First-principles data

[DFT-r2SCAN] KCaBi (space group P-62m): crystal density = 4.25 g/cm3, formation energy with respect to competing phases = 99 meV atom⁻¹, atomization energy per atom = 2.52 eV/atom
[HSE06@PBE] ZnO, biaxial ε∥ = -2.25%, (0001) plane: calculated E_gap = 2.56 eV; vs observed: unstrained ZnO (P63mc): band gap = 3.2 eV (300 K)
[an optimally tuned hybrid (PBE-based)] Li2PbF6 (space group P-31m): tuned short-range Hartree–Fock exchange fraction = 39.1 %, WF spread Ω for the orbital used to tune the hybrid = 0.60 Å²
[PW91] TaNb2C3 (space group C2/m), Immm-type ordering: calculated E_gap = 0.00 eV
[DFT-r2SCAN] PrAgAs2 (space group Pnma) (remark: 4f moments left out): net spin moment = 0.00 μ_B/atom
[DFT-PBEsol] Ba2TiSnO6 (space group P4/mmm), biaxial ε∥ = +1%, (110) plane: strain energy = 2.390 meV atom⁻¹, avg. in-plane stress (+ = tension) = 3.122 GPa
[PBEsol, Reuss's bound at 300 K] DyCu4In (space group F-43m): Reuss-averaged bulk modulus at 300 K (PBEsol) = 114.1 GPa
[DFT-r2SCAN] RbOH (space group I4/m): crystal density = 3.82 g/cm3, formation energy with respect to competing phases = 28 meV atom⁻¹, atomization energy per atom = 3.36 eV/atom; vs observed: RbOH (P21/m): density = 3.2 g/cm³ (298 K)
[DFT (LDA)] Ru3RhB6 (space group P-6m2): attenuation length at a wavelength of 30.4 nm from time-dependent DFT = 21.3 nm, attenuation length at a wavelength of 58.4 nm from time-dependent DFT = 5.3 nm, TDDFT reflectance at 30.4 nm = 1.41 %, TDDFT reflectance at 58.4 nm = 34.3 %
[r²SCAN, of the electrons alone, at long wavelengths] GeBr2 (space group Pnma): refr. index = 2.115, linear birefringence = 0.451
[DFT-PBEsol] c-BN, -1.2% uniaxial deformation along [110]: mean atomic volume = 5.8 A^3/atom; vs observed: unstrained BN (F-43m): volume = 5.91 Å³/atom (diffraction)
[DFT-HSE06] Ta3N4H (space group R-3m): calculated E_gap = 0.00 eV